Calculated properties

1T-Sc2CCl2 by HSE06+D3(BJ) → E_form -1.85 eV atom⁻¹
molysite (FeCl3), (10-17) slab, outermost layer Cl, subsurface Cl and Fe by r2SCAN+U+rVV10 → occupied surface-state level above the bulk VBM 0.16 eV, isotropic surface stress f (tensile positive) -0.1 N/m
NaLu2NbO6 (R3, No. 146) by SOGGA (remark: doubtful: it includes the strain energy of another functional's geometry) → E_form -3.01 eV atom⁻¹
K6InTe4Cl (P63mc, No. 186) by r2SCAN+rVV10 → EFG V_zz (In) 0.47 ×10²¹ V/m², η_Q(In) 0.00, unsigned quadrupole coupling constant (QCC) of In 8.86 MHz, highest pure quadrupole resonance frequency of indium 1.48 MHz, EFG V_zz (Cl) -0.008 ×10²¹ V/m², η_Q(Cl) 0.00
SnGe3O8 (Immm), Ge vacancy, site 2b at 0 0.5 0.5 by r2SCAN with HSE06 band edges (remark: further charges may be stable) → (2+/+) CTL above the VBM 0.20 eV, (2+/+) CTL below the CBM 3.07 eV, (+/0) CTL above the VBM 1.10 eV, (+/0) CTL below the CBM 2.18 eV, (0/2−) CTL above the VBM 1.69 eV, (0/2−) CTL below the CBM 1.59 eV
Au(111) on CaTiO3(001) (orthorhombic perovskite structure) by r2SCAN+rVV10 → equilibrium interfacial distance d_0 2.29 angstrom
LaAu (P63/mmc, No. 194) by r2SCAN+rVV10 → E_form -0.73 eV atom⁻¹
ScB3N4 (P-4m2, No. 115), cell parameters taken from AlB3N4 by DFT (r2SCAN) → mean NN distance 1.609 angstrom, mean Sc-site bond distance (CN = 4) 1.946 angstrom
ZnSnP14 (Pnma, No. 62), Si_P center, Wyckoff 8d, x = 0.02, y = 0.58, z = 0.85 by r2SCAN with HSE06 band edges → (+/0) CTL above the VBM 0.30 eV, (+/0) CTL below the CBM 1.58 eV, (0/−) CTL above the VBM 0.59 eV, (0/−) CTL below the CBM 1.29 eV
Pt9CuSb2 (P4/mmm) by DFT (r2SCAN) → calculated band gap E_g 0.00 eV
CaPdBN (P4/nmm, No. 129) by DFT (r2SCAN) → DOS at the Fermi level 0.090 per eV per atom
ScZr2Ir (Immm, No. 71) by DFT (r2SCAN) → ε_2 at 3 eV excluding the intraband (Drude) term 13, ε_2 at 5 eV excluding the intraband (Drude) term 12
ThPo2Br2 (C2/m, No. 12) by r2SCAN+rVV10 → centroid of the phonon DOS 89 cm⁻¹, Debye temperature from the first moment of the phonon density of states 170 K, largest gap in the phonon spectrum 15 cm⁻¹, ZPE 16.5 meV atom⁻¹, specific heat capacity at constant volume c_V (T = 298 K) 0.151 J/g·K
β-HgS (F-43m, No. 216) by hybrid DFT (HSE06) → calculated band gap E_g 0.41 eV [measured: HgS (F-43m): optical gap 0.54 eV (film, absorption edge from transmission and reflection)]
ScCo2Sb (Fm-3m, No. 225) by DFT (r2SCAN) → mean atomic volume 14.8 Å3/atom
hexagonal Dy(10-11)/cubic InSb(110) stack by r2SCAN+rVV10 with HSE06 band edges (remark: this method failed a lab check: a barrier's change between two metals on one substrate; 4f levels left out) → φ_Bn -0.29 eV, φ_Bp 0.38 eV